{"formula": "SnHfCrO6", "sg": "#163", "xc": "r2SCAN with spin–orbit coupling", "Cr orbital moment for magnetization along the c axis [Bohr magnetons]": -0.023, "Cr orbital magnetic moment (spin quantization axis along [1 −1 0]) [Bohr magnetons]": -0.037}
{"formula": "ordered Ag2Te0.5Se0.5", "sg": "#15", "xc": "hybrid DFT (HSE06)", "calculated energy band gap [eV]": 0.00}
{"formula": "HfCoIrZn", "sg": "F-43m", "xc": "DFT (r2SCAN)", "cell volume per atom [Å³ per atom]": 14.7}
{"formula": "Sn3TiO8", "sg": "#71", "case": "free holes", "xc": "HSE06 with spin–orbit coupling", "highest power factor normalised by the relaxation time at 300 K [×10¹⁰ W/(m K² s)]": 5.1, "highest power factor normalised by the relaxation time at 600 K [×10¹⁰ W/(m K² s)]": 13, "highest power factor normalised by the relaxation time at 900 K [×10¹⁰ W/(m K² s)]": 24}
{"formula": "AlGaSr2Te5", "sg": "#36", "xc": "r2SCAN+rVV10 shifted to the HSE06 gap", "a-axis refractive index at 589 nm": 3.27, "index of refraction along b at a wavelength of 589 nm": 3.05, "refractive index at 589 nm for light polarized along c": 3.50}
{"formula": "In2VHf3C2", "sg": "#156", "xc": "DFT (r2SCAN)", "zz component of the V electric-field-gradient tensor in its principal axis system [×10²¹ V/m²]": 1.39, "quadrupole asymmetry parameter for vanadium": 0.79, "V quadrupolar coupling magnitude [MHz]": 1.75, "highest NQR transition frequency for V [MHz]": 0.350}
{"formula": "hexagonal Co(0001)/rock-salt NiO(100) Schottky contact", "xc": "r2SCAN+rVV10 with HSE06 band edges", "remark": "this method failed a lab check: a barrier's change between two metals on one substrate", "electron Schottky barrier [eV]": 2.52, "hole Schottky barrier [eV]": 2.11}
{"formula": "Zn5MnO4(BO3)2", "sg": "Pmc21", "xc": "r2SCAN+U", "plasma energy [eV]": 0.99, "Fermi-surface rms average of vF [×10⁵ m/s]": 1.82, "resistivity–mean free path product (ρλ) [×10⁻¹⁶ Ω m²]": 100, "minimum unscreened plasma frequency [eV]": 0.23, "largest intraband plasma frequency [eV]": 1.31, "ρλ product along the best axis [×10⁻¹⁶ Ω m²]": 56.8}
{"formula": "melt-quenched amorphous Hf2Si2N2O5", "case": "point defect Pb(Hf), mean over sites", "xc": "hybrid DFT (HSE06)", "remark": "this method failed its lab check in oxides; a learned potential made the glass; the carrier often lies away from the defect", "charge-state transition level (0/+) referenced to the VBM [eV]": 0.78, "charge-state transition level (0/+) under the CBM [eV]": 3.61, "charge-state transition level (−/+) referenced to the VBM [eV]": 1.25, "charge-state transition level (−/+) under the CBM [eV]": 3.14, "charge-state transition level (2−/+) referenced to the VBM [eV]": 1.27, "charge-state transition level (2−/+) under the CBM [eV]": 3.11}
{"formula": "chalcopyrite copper aluminum disulfide", "xc": "hybrid DFT (HSE06)", "calculated lowest direct bandgap [eV]": 3.17, "measured": "band gap = 3.49 eV (chalcopyrite)"}
{"formula": "GaAgMgBa", "sg": "#160", "case": "at 3 GPa", "xc": "DFT (PBEsol)", "cell volume per atom [Å³ per atom]": 25.4}
{"formula": "ordered In0.25Al0.75P0.5As0.5", "sg": "#115", "case": "-1% uniaxial strain along [110]", "xc": "DFT (r2SCAN)", "remark": "without LO-TO splitting", "maximum zone-center phonon frequency (no LO-TO splitting) [1/cm]": 430}
{"formula": "CaMnCmTiO6", "sg": "#7", "xc": "r2SCAN+U", "Mn quadrupolar coupling magnitude [MHz]": 43.9, "highest NQR transition frequency for Mn [MHz]": 12.4, "zz component of the Ti electric-field-gradient tensor in its principal axis system [×10²¹ V/m²]": -3.99, "quadrupole asymmetry parameter for titanium": 0.38, "Ti quadrupolar coupling magnitude [MHz]": 23.8, "highest NQR transition frequency for Ti [MHz]": 5.04}
{"formula": "Cs2ZnI2Br2", "sg": "Ama2", "xc": "r2SCAN+rVV10", "cell volume per atom [Å³ per atom]": 42.4}
{"formula": "melt-quenched amorphous GeAsSe (atomic ratio Ge:As:Se = 21:9:70)", "xc": "r2SCAN with HSE06's shift", "remark": "a learned potential made the glass", "index of refraction at 1550 nm": 2.456}
{"formula": "HfTi2CrN4", "sg": "#160", "xc": "MACE-MPA-0 (machine-learned potential)", "cell volume per atom [Å³ per atom]": 9.9}
{"formula": "ordered Ba1.5Sr0.5GeO4", "sg": "#164", "xc": "DFT (r2SCAN)", "C11 [GPa]": 113, "C12 [GPa]": 52.8, "C13 [GPa]": 48.6, "C33 [GPa]": 146, "C44 [GPa]": 34.1, "C14 [GPa]": -20.2}
{"formula": "inverse perovskite Sr3GeO (110) surface", "sg": "#62", "case": "top layer a half-occupied layer of Sr4Ge2, then Sr", "xc": "r2SCAN+rVV10", "work function [eV]": 2.44}
{"formula": "RbCuZnS2", "sg": "Cmme", "xc": "DFT (r2SCAN)", "calculated energy band gap [eV]": 2.47}
{"formula": "CH3Cl3Te", "sg": "#14", "xc": "hybrid DFT (HSE06)", "high-frequency dielectric constant ε∞": 3.43, "index of refraction (n)": 1.85, "refractive index anisotropy (Δn)": 0.219, "optical reflectivity at photon energies below Eg": 0.089, "electronic polarisability [Å³ per formula unit]": 15.7}
{"formula": "ordered Sr0.5Ca0.5In0.5Al0.5", "sg": "#216", "xc": "DFT (r2SCAN)", "absorptive part of the interband relative permittivity at 0.5 eV": 16, "absorptive part of the interband relative permittivity at 0.75 eV": 11, "absorptive part of the interband relative permittivity at 1 eV": 12, "absorptive part of the interband relative permittivity at 1.25 eV": 15, "absorptive part of the interband relative permittivity at 1.5 eV": 19, "absorptive part of the interband relative permittivity at 2 eV": 12}
{"formula": "Ni6BaAs2", "sg": "#123", "xc": "DFT (r2SCAN)", "worst-axis resistivity scaling figure of merit ρ0 × λ [×10⁻¹⁶ Ω m²]": 37.6, "degree of transport spin polarisation [%]": 47}
{"formula": "Li2MgHgF6", "sg": "R3", "xc": "DFT (PBEsol)", "frequency of the lowest Γ-point optical mode (negative values denote imaginary frequencies) [1/cm]": 96.65, "orientationally averaged electronic relative permittivity εr,∞": 2.556, "n_avg (long-wavelength limit, mean over directions)": 1.599, "linear birefringence (e-ray index minus o-ray index)": -0.015}
{"formula": "cotunnite-type SnCl2", "sg": "Pnma", "xc": "r2SCAN+rVV10", "cell volume per atom [Å³ per atom]": 26.2, "measured": "volume = 26.49 Å³/atom (diffraction)"}